formula & space group & case & method & remark & result & expt. \\
\hline
MgNaKSiS$_{4}$ & I222, no. 23 & - & DFT-r2SCAN & - & formation energy from the elements -1.3 eV per atom & - \\
NbTl$_{2}$Br$_{6}$ & P2$_{1}$/c, no. 14 & - & r2SCAN+rVV10 & - & effective density of states at the valence band edge at 300 K 1.1e+20 per cm³; energy separation to the next valence band of the same spin 0.00 eV; energy offset to the valence-band maximum of the other spin channel 1.56 eV & - \\
NbBr4 & C2/m & - & r2SCAN+rVV10 shifted to the HSE06 gap & - & n$_{∞}$ 2.44; ε$_{∞}$ 5.94; 589 nm refractive index 2.75; static electronic birefringence 0.410; birefringence Δn at 589 nm 0.616; lowest photon energy with direct absorption coefficient α$_{dir}$ ≥ 1 μm⁻¹ 2.32 eV & - \\
AuPbAg$_{2}$Cl$_{6}$ & P$\bar{1}$, no. 2 & - & r2SCAN+rVV10 & - & average electron effective mass 8.80 mₑ & - \\
In$_{2}$Co$_{3}$O$_{8}$ & C2/m, no. 12 & - & r2SCAN+U & - & shear modulus G 76.1 GPa; E-modulus 203 GPa; Poisson's ratio 0.33; volumetric mass density 6.55 g/cm^3; modulus of hydrostatic compression 200 GPa; universal anisotropy index A^U 0.70 & - \\
Fe$_{2}$Mn$_{7}$Hf$_{3}$ & R$\bar{3}$m, no. 166 & - & DFT-r2SCAN & - & density of states at the Fermi level 0.70 per eV per atom & - \\
YCa$_{2}$Sr$_{6}$O$_{9}$ & P$\bar{3}$m1, no. 164 & - & phonons alone in r2SCAN, at 300 K & - & r2SCAN electron mean free path at 300 K, including any spin-orbit correction 5.9 nm; phonon-limited electrical resistivity at 300 K 127.88 micro-ohm cm & - \\
FeCuF$_{6}$ & R$\bar{3}$, no. 148 & at 600 kelvin & r2SCAN+U & - & κ$_{L}$ along a in a single 100 nm grain 3.6 W/(m K); κ$_{L}$ ∥ b (within one 100 nm grain) 3.6 W/(m K); phonon thermal conductivity in the c direction inside one 100 nm grain 5.0 W/(m K) & - \\
Sn$_{8}$ScFe$_{7}$Cu$_{16}$Se$_{32}$ & I$\bar{4}$2m, no. 121 & - & DFT-r2SCAN & - & volumetric mass density 5.51 g/cm^3; energy above the convex hull of competing phases 45 meV atom⁻¹; cohesive energy 3.62 eV per atom; density of states at the Fermi energy 0.10 per eV per atom & - \\
GaFe & R$\bar{3}$m, no. 166 & (02$\bar{2}$1) face, Ga-terminated, with 2 Fe beneath & DFT-r2SCAN & - & vacuum work function 4.4 eV & - \\
CrBeCe$_{3}$S$_{7}$ & P6$_{3}$, no. 173 & - & DFT-r2SCAN & - & average Ce Bader charge 1.91 e; average Be Bader charge 1.68 e; average Cr Bader charge 1.36 e; average S Bader charge -1.25 e & - \\
Rb$_{3}$OI & Pm$\bar{3}$m, no. 221 & - & DFT-PBEsol & without LO-TO splitting & maximum zone-center phonon frequency (no LO-TO splitting) 160 cm-1 & - \\
Bi$_{2}$Y$_{6}$SbSe$_{3}$ & C2/m, no. 12 & - & r2SCAN+rVV10 & - & intraband plasma frequency 3.71 eV; root mean square (RMS) electron velocity on the Fermi surface 5.94 ×10⁵ m/s; ρλ 22.3 ×10⁻¹⁶ Ω m²; smallest principal plasma frequency 3.46 eV; maximum plasma energy ħω_p 3.97 eV; resistivity–mean free path product along the best axis 20.2 ×10⁻¹⁶ Ω m² & - \\
Li$_{2}$VO$_{6}$P & Pna2$_{1}$, no. 33 & electrons as charge carriers & HSE06 + spin-orbit coupling & The electrons are so heavy that they may hop rather than move in bands, which the calculation assumes & peak τ-scaled power factor σS²/τ at 300 K 6.1 ×10¹⁰ W/(m K² s); peak τ-scaled power factor σS²/τ at 600 K 6.1 ×10¹⁰ W/(m K² s); peak τ-scaled power factor σS²/τ at 900 K 5.5 ×10¹⁰ W/(m K² s) & - \\
Ca4TlPb3 & P4/mmm & - & DFT-r2SCAN & - & width of the photon-energy interval showing hyperbolic behaviour 0.00 eV; C* (CIE L*C*h) 28; CIELAB lightness 85; red–green coordinate a* 0.00; b* 28; minimum ħω_p over polarizations 6.03 eV & - \\
β-Si$_{3}$N$_{4}$ & - & O-O pair (O$_{N}$–O$_{N}$) & DFT-HSE06 & the host may rearrange around O_N–O_N(-2); the host may rearrange around O_N(-1) & E$_{bind}$ ((O$_{N}$–O$_{N}$) (q = -2) formed from O$_{N}$ (q = -1) + O$_{N}$ (q = -1), positive = bound) 0.60 eV & - \\
Pt$_{2}$Pd$_{5}$Ni$_{2}$ & C2/m, no. 12 & - & DFT-r2SCAN & - & density of states at the Fermi level 1.05 per eV per atom & - \\
TiB & Pnma, no. 62 & at 300 kelvin & DFT-r2SCAN & - & 100 × F$_{cubic}$/F$_{harmonic}$ at classical thermal displacements 12; percent 4-phonon contribution to τ⁻¹ of heat-carrying phonons 1; percentage of κ$_{lat}$ carried by phonon coherences 0.00 & - \\
NaCsP$_{3}$ & Fmmm, no. 69 & - & r2SCAN+rVV10 & - & energy above hull (E$_{hull}$) 61 meV atom⁻¹; cohesive energy 3.00 eV per atom; volumetric mass density 2.92 g/cm^3 & - \\
Hg3OsF6 & C2/m & - & r2SCAN+rVV10 & - & DOS at the Fermi level (SOC included) 0.10 per eV per atom & - \\
GaIn$_{2}$PSb$_{2}$ & I$\bar{4}$m2, no. 119 & (100) face, 8.7 Å thick & HISS & - & surface EA 3.8 eV & - \\
CO$_{2}$ & Pnma, no. 62 & pressure: 1 GPa & r2SCAN+D3(BJ) & - & V/N 13 A^3/atom & CO2 (Pa-3) at ambient pressure: volume = 14.82 Å³/atom (150 K, diffraction) \\
La$_{3}$AsSe$_{3}$ & R3c, no. 161 & - & DFT-r2SCAN & - & V/N 27 A^3/atom & - \\
Ge$_{4}$SSe$_{2}$Te & Pm, no. 6 & nanosheet, number of layers: 1 & rVV10 & - & surface EA 3.6 eV & - \\
Cu$_{3}$Bi$_{2}$YO$_{6}$ & C2/m, no. 12 & - & DFT-HSE06 & - & calculated VBM–CBM gap 2.9 eV & - \\
TiHfGe$_{2}$O$_{8}$ & I$\bar{4}$m2, no. 119 & - & DFT-r2SCAN & - & electron DOS effective mass 9.0 mₑ; effective conduction band density of states (300 K) 6.8e+20 per cm³; energy separation to the next conduction band 0.28 eV; m$_{h}$ 2.2 mₑ; m$_{h}$* (DOS) 4.7 mₑ; effective density of states at the valence band edge at 300 K 2.5e+20 per cm³ & - \\
Rb2LiAsI6 & I4, tetragonal & - & r2SCAN+rVV10 & - & Rb 4p electron count per atom (filled states) 6.0; centre of gravity of the occupied Rb 4p states with respect to the top of the valence band -10.11 eV; As 4s electron count per atom (filled states) 2.0; centre of gravity of the occupied As 4s states with respect to the top of the valence band -10.05 eV; As 4p electron count per atom (filled states) 2.7; I 5p electron count per atom (filled states) 5.4 & - \\
Sn$_{4}$AuIr$_{2}$ & R$\bar{3}$m, no. 166 & - & DFT-r2SCAN & - & mean imaginary part of the interband dielectric function from 800 to 2500 nm 27 & - \\
Li2SrGeSe4 & I-42m & - & DFT-r2SCAN & - & mean Bader atomic volume of lithium 4.0 Å3; mean Bader atomic volume of strontium 20.2 Å3; mean Bader atomic volume of germanium 14.7 Å3; mean Bader atomic volume of selenium 37.8 Å3 & - \\
cubic CaSiO3 perovskite & Pm-3m & +1% uniaxial strain along [001] & MACE-MPA-0+D3(BJ) (machine-learned potential) & - & lowest zone-centre optic mode frequency (negative when imaginary) 228.8 cm-1 & - \\
Ga$_{5}$ZnTi$_{4}$ & P4/m, no. 83 & (120) face & DFT-r2SCAN & - & vacuum work function 4.2 eV & - \\
MgS2 & Pa-3 & - & DFT-r2SCAN & - & Pugh's ratio B/G 1.58; compressional wave velocity 6.89 km s⁻¹; transverse sound velocity 4.04 km s⁻¹; average speed of sound 4.48 km s⁻¹; Debye characteristic temperature 500 K; minimum lattice thermal conductivity 1.2 W/(m K) & - \\